Computed values

Li2MgSiO4 (lithium magnesium orthosilicate) [P21/c], free carriers (electrons) by HSE06 with spin–orbit coupling => Seebeck coefficient at 900 K and a carrier concentration of 1e+18 cm⁻³ -550 uV/K, Seebeck coefficient at 900 K and a carrier concentration of 1e+19 cm⁻³ -354 uV/K, Seebeck coefficient at 900 K and a carrier concentration of 1e+20 cm⁻³ -170 uV/K
SrCaF4 [P4/nmm], 2 + 2 superlattice by DFT-PBEsol => average lattice thermal conductivity at 300 K 4.213 W/mK, κph(300 K) perpendicular to the c axis 4.615 W/mK, lattice thermal conductivity parallel to c (300 K) 3.410 W/mK, average κL at 300 K (isotopically pure) 4.219 W/mK; vs observed: SrCaF4 (alloy, Fm-3m): thermal conductivity = 3.38 W/(m K) (295 K)
SrIrRu [Imma] by DFT-r2SCAN => theoretical energy band gap 0.00 eV
CaRuRhB2 [I-4m2] by DFT-r2SCAN => ε2^inter(0.5 eV) 0.21, ε2^inter(0.75 eV) 0.17, ε2^inter(1 eV) 3.5, ε2^inter(1.25 eV) 6.6, ε2^inter(1.5 eV) 5.6, ε2^inter(2 eV) 12
KOsAlH6 [P312] by DFT-r2SCAN => effective mass of electrons 0.88 m_e
SiP2Se6 [R3] by r2SCAN and r2SCAN+rVV10 => no 3.130, index of refraction for c-polarized light 2.320
K2ThI6 [P-31m] by r2SCAN+rVV10 => magnitude of e²qQ/h at the Th site 67.3 MHz, highest-frequency Th NQR line 20.2 MHz, principal component of the electric field gradient at the iodine site 10.8 ×10²¹ V/m², (Vxx − Vyy)/Vzz at the I site 0.10, magnitude of e²qQ/h at the I site 180 MHz, highest-frequency I NQR line 53.9 MHz
MgMn6(PO4)6 [P1] by DFT-HSE06 => maximum magnitude of the atomic-sphere moment μ(Mn) 4.12 μ_B
NaClO4 [Pnma] by DFT-r2SCAN => calculated density 2.67 g/cm3; vs observed: NaClO4 (orthorhombic, Cmcm): density = 2.5 g/cm³ (single crystal)
Fe4Sn3 [I4/mmm] by DFT-PBEsol => formation enthalpy 0.13 eV atom⁻¹
Ag2HgGeTeSe3 [Cm], hole-type charge carriers by r2SCAN with spin–orbit coupling (remark: The undoped crystal's own electrons and holes change the coefficient by 10 μV/K or more up to 10¹⁹ per cm³ at 300 K, up to 10²⁰ at 600 K and up to 10²⁰ at 900 K, and the second set's often at heavier doping and lower temperature too. Those values, of which some even have their sign reversed, hang on the gap, and on giving electrons and holes the same relaxation time. r2SCAN usually makes a gap too narrow. HSE06 gives these bands a gap of 0.35 eV) => Seebeck coefficient at 600 K and a carrier concentration of 1e+18 cm⁻³ -29 uV/K, Seebeck coefficient at 600 K and a carrier concentration of 1e+19 cm⁻³ 47 uV/K, Seebeck coefficient at 600 K and a carrier concentration of 1e+20 cm⁻³ 206 uV/K, Seebeck coefficient at 600 K and a carrier concentration of 1e+21 cm⁻³ 92 uV/K
CuAu8In2 [C2/m] by DFT-r2SCAN => nearest-neighbour Cu–Au distance 2.64 angstrom, nearest-neighbour Au–Au distance 2.79 angstrom, nearest-neighbour Au–In distance 2.84 angstrom